Calculated properties

Formula; Space group; System; Method; Remark; Result; experiment
La3SbO3; No. 12; v_O defect, 4i site at (0.31, 0, 0.59); r2SCAN with HSE06 band edges; -; "transition level above valence band (+1/0) 0.57 eV; transition level below conduction band (+1/0) 0.72 eV; transition level above valence band (0/-1) 0.65 eV; transition level below conduction band (0/-1) 0.65 eV; transition level above valence band (-1/-2) 1.14 eV; transition level below conduction band (-1/-2) 0.16 eV"; -
CsYCuCl5; C2/c; -; r2SCAN + spin-orbit coupling; -; "valence spin splitting 0.00 meV; valence spin splitting coefficient α 0.00 eV Å; conduction spin splitting 0.00 meV; conduction spin splitting coefficient α 0.00 eV Å"; -
TaO2(100)/Ag3PS4(010) stack; -; -; r2SCAN+rVV10 with HSE06 band edges; this method failed a lab check: a barrier's change between two metals on one substrate; "electron barrier 1.04 eV; hole barrier 1.25 eV"; -
AgSbF6; Ia-3; -; DFT (r2SCAN); -; "elastic constant (C11) 51.7 GPa; elastic constant (C12) 27.7 GPa; elastic constant (C44) 13.0 GPa"; -
LaPtPO; P4/nmm; -; DFT (r2SCAN); -; "width of hyperbolic range 1.46 eV; mean interband ε2 from 800 to 2500 nm 4.5"; -
Bi2CaSe4; No. 166; free carriers (electrons); r2SCAN + spin-orbit coupling; The undoped crystal's own electrons and holes change the coefficient by 10 μV/K or more up to 10¹⁸ per cm³ at 600 K and up to 10¹⁹ at 900 K, and the second set's often at heavier doping and lower temperature too. Those values hang on the gap, and on giving electrons and holes the same relaxation time. r2SCAN usually makes a gap too narrow. HSE06 gives these bands a gap of 0.58 eV; highest power factor over relaxation time (with a coefficient of at least 100 microvolt per K, 600 K) 4.9 ×10¹⁰ W/(m K² s); -
GdAl3(BO3)4; C2; -; DFT (r2SCAN); -; "elastic constant (C44) 70.0 GPa; elastic constant (C55) 117 GPa; elastic constant (C66) 114 GPa; elastic constant (C15) 28.0 GPa; elastic constant (C25) 51.4 GPa; elastic constant (C35) 40.1 GPa"; -
Zn4Cu4Zr; No. 139; -; DFT (r2SCAN); -; "width of hyperbolic range 0.00 eV; mean interband ε2 from 800 to 2500 nm 36"; -
Cu2RuTi3; No. 123; -; DFT (r2SCAN); -; "interband ε2 (3 eV) 18; interband ε2 (5 eV) 13"; -
LiO3 (110); No. 44; outermost layer O, subsurface LiO, from the bulk band edges; hybrid DFT (HSE06); -; surface ionization energy 7.51 eV; -
FeRhSe4; P21/c; -; DFT (r2SCAN); -; "nearest neighbours (Se–Se) 2.50 Å; nearest neighbours (Fe–Se) 2.51 Å; nearest neighbours (Rh–Se) 2.51 Å"; -
NpPa3K4O12; No. 229; -; hybrid DFT (HSE06); -; calculated band gap 3.21 eV; -
Ag3Hf (100); No. 59; -; DFT (r2SCAN); -; work function 4.53 eV; -
CuAu-I ordered InGaAs2; P-4m2; Si on In's site next to interstitial H, an ordered alloy; hybrid DFT (HSE06); -; "net spin moment (charge +2) 0 μB; net spin moment (charge 0) 0 μB"; -
amorphous C62Si38 at 2.324 g/cm³; -; -; r2SCAN+rVV10; "a learned potential made the glass; this method failed its lab check; its conductivities tend to be low"; Allen-Feldman thermal conductivity (600 K) 1.24 W/(m K); -
AlNi2P; No. 14; -; DFT (r2SCAN); -; "elastic constant (C44) 121 GPa; elastic constant (C55) 116 GPa; elastic constant (C66) 88.5 GPa; elastic constant (C15) 3.7 GPa; elastic constant (C25) -7.2 GPa; elastic constant (C35) 5.5 GPa"; -
α-Mg2GeO4; -; Mg_Ge defect; r2SCAN with HSE06 band edges; further charges may be stable; emission width at 300 K (electron capture at charge -1) 0.71 eV; -
Ti2FeO5; No. 15; -; r2SCAN+U; -; distance to the next valence band of its spin 0.00 eV; -
EuNpP2O8; No. 2; -; DFT (r2SCAN); -; "energy above hull 0.0 meV/atom; cohesive energy 6.10 eV/atom; density 6.59 g/cm³; formation energy with spin-orbit coupling -3.088 eV/atom"; -
Zn2Cu2Ca3P4; No. 164; -; hybrid DFT (HSE06); -; calculated band gap 0.66 eV; -
TaO2; No. 88; -; hybrid DFT (HSE06); -; "calculated least direct gap 1.41 eV; calculated band gap with spin-orbit coupling 1.07 eV; calculated least direct gap with spin-orbit coupling 1.35 eV"; TaO2 (P42/mnm): band gap = 0.3 eV (film, spectroscopic ellipsometry)
AlMn4SiC2; No. 187; -; DFT (r2SCAN); -; "states at the Fermi level per eV per atom of its element (Mn 3d) 0.63; states at the Fermi level per eV per atom of its element (Al 3p) 0.13; states at the Fermi level per eV per atom of its element (Si 3p) 0.18; states at the Fermi level per eV per atom of its element (C 2p) 0.078"; -
MnCrY2O6 (010); No. 14; 11.3-Å-thick slab; DFT (PBEsol); not the ground state; calculated band gap 0.29 eV; -
AlInSb2 (110); No. 122; -; r2SCAN+rVV10; -; surface energy 0.65 J/m²; -